Simulation summary

Compound, Space group, Case, Theory, V/N [Å^3/atom], lab value
Ta₂IrGa₃, "P6₃/mmc, hexagonal", -, r²SCAN, 15, -
CsCrTeO₆, "P312, trigonal", -, r²SCAN, 17, -
ilmenite-type sodium manganese trichloride, -, ε_biax = +1.5% in the (11-20) plane, GGA-PBEsol, 23, unstrained NaMnCl3 (R-3): volume = 23.36 Å³/atom (diffraction)
Ni₂Si₃, "P6₃/mmc, hexagonal", -, PET-OMat-S (machine-learned potential), 13, -
Cs₃NaSe, "Pm-3m, cubic", -, PET-MAD-S 1.6 (machine-learned potential), 71, -
Cu₂GaBS₄, "I-42m, tetragonal", -, GGA-PBEsol, 16, -
Zn₃Ga₁₃, "Cm, monoclinic", -, r²SCAN, 18, -
GaAlAsN, "Pmc2₁, orthorhombic", -, PET-OMAD-S (machine-learned potential), 16, -
Sr₃Mg₂Sn₉, "Immm, orthorhombic", -, r²SCAN, 29, -
Be₂SeTe, "I-42d, tetragonal", ε_biax = +2.25% in the (100) plane, MACE-MPA-0+D3(BJ) (machine-learned potential), 20, -
Ta₂Co, "I4/mcm, tetragonal", -, GGA-PBEsol, 15, volume = 15.49 Å³/atom (diffraction)
BeCd₃Te₃Se, "R3m, rhombohedral", -, GGA-PBEsol, 29, -
tenorite (copper(II) oxide), -, -, r²SCAN+U, 11, volume = 9.85 Å³/atom (diffraction)
K₂LiIrCl₆, "I4/m, tetragonal", -, HSE12s, 24, -
CoPt₄Ni₃Si₄, "Pm, monoclinic", ε_biax = +1.5% in the (001) plane, GGA-PBEsol, 13, -
CoSbAs, "Pmn2₁, orthorhombic", -, r²SCAN, 18, -